[DFT (r2SCAN)] CaNi4Si2 [P4_2/mnm]: bulk modulus B = 152 GPa
[DFT (r2SCAN)] Cu2RhF6 [Pnnm]: bulk modulus B = 47 GPa
[r2SCAN+rVV10] MgCd3S4 [P-43m]: bulk modulus B = 62 GPa
[PET-OMAD-S (machine-learned potential)] Ca2Mg3Zn [R-3m]: bulk modulus B = 31 GPa
[MACE-MPA-0 (machine-learned potential)] Pt3SnSb2 [Cmcm]: bulk modulus B = 119 GPa
[DFT (r2SCAN)] Ca3Al3SbSi2O14 [P321]: bulk modulus B = 118 GPa
[r2SCAN+U] MgV2O2(BO3) [Pbam]: bulk modulus B = 177 GPa
[DFT (r2SCAN)] YTaN2 [Pnma]: bulk modulus B = 230 GPa
[DFT (r2SCAN)] CsIO4 [Pnma]: bulk modulus B = 17 GPa
[DFT (r2SCAN)] TaGe2 [I4/mmm]: bulk modulus B = 162 GPa
[DFT (r2SCAN)] LaNiAl9 [P6_3/mmc]: bulk modulus B = 87 GPa
[r2SCAN0] WB4 [P6_3/mmc]: bulk modulus B = 322 GPa [experiment: WB4 (hexagonal hP10, P63/mmc): bulk modulus = 262.5 GPa (single crystal, 295 K, single-crystal X-ray diffraction under pressure to 54 GPa)]
[PET-OMat-S (machine-learned potential)] CuIn4 [I4_1/a]: bulk modulus B = 31 GPa
[DFT (r2SCAN)] La2Ir4AsP3 [P-4m2]: bulk modulus B = 182 GPa
[r2SCAN0] pyrite-type RuO2: bulk modulus B = 317 GPa [experiment: bulk modulus = 399 GPa (cubic Pa-3)]
[DFT (r2SCAN)] V3W2Mo3 [Immm]: bulk modulus B = 257 GPa